First-principles data

| Crystal | Symmetry | System | Functional | Remark | Result | expt. |
|---|---|---|---|---|---|---|
| VN(100) on top of BiOF(001) | - | - | r2SCAN+rVV10 | - | shortest nearest-neighbor distance across the interface 2.15 Å | - |
| triclinic In2SnO5 | P-1 | - | r2SCAN+rVV10 | - | ΔEf -1.86 eV/atom | - |
| orthorhombic K3AlP2 | Ibam | ε_biax = +0.8% in the (001) plane | r2SCAN | doubtful | mean high-frequency relative permittivity 5.264; orientationally averaged refractive index in the long-wavelength limit 2.294 | - |
| α-PbO2-type GeO2 | Pbcn | - | r2SCAN+rVV10 | - | K0 269 GPa | bulk modulus = 256 GPa (powder, diamond-anvil X-ray diffraction) |
| rhombohedral LaAlH6 | R-3m | electrons in the conduction band | HSE06 + spin-orbit coupling | - | peak relaxation-time-normalized power factor at 300 K with S at least 100 μV K⁻¹ in absolute value 15 ×10¹⁰ W/(m K² s); peak relaxation-time-normalized power factor at 600 K with S at least 100 μV K⁻¹ in absolute value 55 ×10¹⁰ W/(m K² s) | - |
| monoclinic RbMnHP3O10 | C2/c | - | r2SCAN+U | - | Curie–Weiss θ 21 K | - |
| rhombohedral NiSnO3 (nickel(II) stannate) | R3c | - | r2SCAN+U | - | root mean square atomic displacement (Ni, ∥ c, 298 K) 0.065 Å; rms displacement of Ni perpendicular to c at 298 K 0.062 Å; root mean square atomic displacement (Sn, ∥ c, 298 K) 0.055 Å; rms displacement of Sn perpendicular to c at 298 K 0.054 Å; root mean square atomic displacement (O, ∥ c, 298 K) 0.072 Å; rms displacement of O perpendicular to c at 298 K 0.067 Å | - |
| tetragonal ZnGa4Al4 | I4/mmm | - | r2SCAN | - | optical dielectric constant (real part, 633 nm) -60; optical dielectric constant (imaginary part, 633 nm) 24 | - |
| trigonal BaAl2Ti2O8 | P-3 | - | r2SCAN | - | phonon cut-off frequency ν_max 1100 cm^-1; frequency of the uppermost LO branch as q → 0 1100 cm^-1; average phonon frequency 411 cm^-1; Debye temperature from the mean phonon frequency 789 K; largest phonon band gap 66 cm^-1; ZPVE 76.5 meV/atom | - |
| hexagonal Hf4AlGeC2 | P-6m2 | - | r2SCAN | - | electric field gradient Vzz at Al -5.06 ×10²¹ V/m²; quadrupole asymmetry parameter for aluminum 0.00; Al quadrupolar coupling constant CQ (absolute value) 17.9 MHz; position of the highest-frequency peak in the aluminum NQR spectrum 5.38 MHz; electric field gradient Vzz at Ge -20.9 ×10²¹ V/m²; quadrupole asymmetry parameter for germanium 0.00 | - |
| PdRhCo3 | Cmmm | - | PBEsol | - | K0 232 GPa | - |
| Sr2GdRuO6 | P21/c | - | r2SCAN | - | ⟨μ_spin(Gd)⟩ including induced moments 6.96 μB; ⟨μ_spin(Ru)⟩ including induced moments 2.9 μB | - |
| tetragonal YScIn | I4mm | - | r2SCAN | - | nearest-neighbour bond length d(Sc–In) 3.05 Å; nearest-neighbour bond length d(Y–In) 3.28 Å | - |
| InGaP2(001) contacted by RhSn2 | - | - | r2SCAN | - | interfacial energy per unit area (γ_int) 0.82 J m⁻² | - |
| trigonal Hf2(CN2)N2 | P-3m1 | N(i) defect, in equilibrium with the competing phases the host would decompose into | r2SCAN with HSE06 band edges | further charges may be stable | defect formation energy at the valence band maximum (q = +3) 1.36 eV; defect formation energy at the valence band maximum (q = +2) 2.06 eV; defect formation energy at the valence band maximum (q = +1) 2.81 eV; defect formation energy at the valence band maximum (q = 0) 3.92 eV; defect formation energy at the valence band maximum (q = -1) 4.90 eV; defect formation energy at the valence band maximum (q = -2) 6.99 eV | - |
| Nb3HfO8 | Pmmm | -2% uniaxial strain along [100] | r2SCAN | - | a-axis length 2.960 Å; cell parameter along the b axis 6.906 Å; c-axis lattice parameter 6.990 Å; ρ_calc 6.800 g/cm3; average nearest-neighbour interatomic distance 2.028 Å; d_min(Hf–first shell) 2.046 Å | - |
| orthorhombic Cd2ZnSe2S | Cmc2_1 | valence-band holes | HSE06 + spin-orbit coupling | - | (S²σ/τ)_max at T = 300 K 5.6 ×10¹⁰ W/(m K² s); (S²σ/τ)_max at T = 600 K 17 ×10¹⁰ W/(m K² s); (S²σ/τ)_max at T = 900 K 32 ×10¹⁰ W/(m K² s) | - |
| AgMnTe2 | R3m | - | LDA | not the ground state | net magnetic moment μ 0.59 Bohr magnetons per atom | - |
| rhombohedral HgCd2O3 | R-3m | - | r2SCAN + spin-orbit coupling | The undoped crystal's own electrons and holes change the coefficient by 10 μV/K or more up to 10¹⁹ per cm³ at 600 K and up to 10²⁰ at 900 K, and the second set's often at heavier doping and lower temperature too. Those values, of which some even have their sign reversed, hang on the gap, and on giving electrons and holes the same relaxation time. r2SCAN usually makes a gap too narrow. HSE06 gives these bands a gap of 1.35 eV | undoped conductivity σ along lattice vector a divided by scattering time τ at 300 K 0.00059 ×10¹⁸ per Ω m s; undoped conductivity σ along lattice vector a divided by scattering time τ at 600 K 0.13 ×10¹⁸ per Ω m s; undoped conductivity σ along lattice vector a divided by scattering time τ at 900 K 0.95 ×10¹⁸ per Ω m s; relaxation-time-normalized electrical conductivity of the undoped crystal parallel to the c axis at 300 K 0.00067 ×10¹⁸ per Ω m s; relaxation-time-normalized electrical conductivity of the undoped crystal parallel to the c axis at 600 K 0.16 ×10¹⁸ per Ω m s; relaxation-time-normalized electrical conductivity of the undoped crystal parallel to the c axis at 900 K 1.1 ×10¹⁸ per Ω m s | - |
| orthorhombic Cs2AsH | Cmcm | - | r2SCAN+rVV10 | - | B/G 2.95; vl 2.14 km/s; transverse sound velocity 1.03 km/s; average sound velocity 1.16 km/s; Debye temp. 101 K; κph,min 0.20 W/mK | - |
| Pb2NbO2(SeO3)2Cl | P21 | W on Nb's site | r2SCAN with HSE06 band edges | further charges may be stable | number of unpaired electrons in the +1 charge state 0.00; number of unpaired electrons in the 0 charge state 1 | - |
| C15 lanthanum dialuminide | - | - | r2SCAN | - | volume-normalised absorption cross-section of a small spherical particle in water over 400–700 nm 13 μm²/μm³; volume-normalised absorption cross-section of a small spherical particle in water over 700–1350 nm 4.0 μm²/μm³ | - |
| largely disordered Zr3Pd on amorphous Al2O3 with 7 O/nm² between them | - | - | r2SCAN with HSE06 band edges | a learned potential made the glass; doubtful | Schottky barrier Φp 5.109 eV | - |
| tetragonal MgFeRh4Ga2 | P4/mmm | - | r2SCAN | - | Bader volume averaged over Mg sites 4.8 Å3; Bader volume averaged over Fe sites 10.0 Å3; Bader volume averaged over Rh sites 17.7 Å3; Bader volume averaged over Ga sites 11.6 Å3 | - |
| Si0.091B0.909:H glass (34 at.% H, 1.976 g/cm3) | - | - | r2SCAN | a learned potential made the glass | static dielectric constant 9.579 | - |
| Ta4AlC3 MAX phase | - | - | r2SCAN | - | Ta 5d electron count per atom (filled states) 3.8; occupied Ta 5d band center relative to the Fermi level -4.48 eV; Al 3p electron count per atom (filled states) 2.2; occupied Al 3p band center relative to the Fermi level -3.75 eV; C 2p electron count per atom (filled states) 3.3; occupied C 2p band center relative to the Fermi level -5.40 eV | - |
| orthorhombic SrB2S4 | Cccm | - | r2SCAN | - | energy separation between the two highest valence bands 0.00 eV | - |
| orthorhombic PbTcO3 | Imma | - | r2SCAN | - | calculated electronic band gap 1.34 eV | - |
| KInTe2 | I4/mcm | holes | HSE06 + spin-orbit coupling | - | (S²σ/τ)_max at T = 300 K 11 ×10¹⁰ W/(m K² s); (S²σ/τ)_max at T = 600 K 25 ×10¹⁰ W/(m K² s); (S²σ/τ)_max at T = 900 K 37 ×10¹⁰ W/(m K² s) | - |
| Hg3Zn2S5 | R3m | +1% biaxial strain in the (11-20) plane | HSE06 | - | calculated electronic band gap 0.94 eV | - |
| LiHg2TlS4 | I-42m | - | PBEsol | - | calculated Eg^dir 0.437 eV | - |
| monoclinic La2PdS3 | C2/c | electrons in the conduction band | r2SCAN + spin-orbit coupling | - | Seebeck coefficient at 600 K and a carrier concentration of 1e+18 cm⁻³ -463 μV K⁻¹; Seebeck coefficient at 600 K and a carrier concentration of 1e+19 cm⁻³ -269 μV K⁻¹; Seebeck coefficient at 600 K and a carrier concentration of 1e+20 cm⁻³ -107 μV K⁻¹; Seebeck coefficient at 600 K and a carrier concentration of 1e+21 cm⁻³ -55 μV K⁻¹ | - |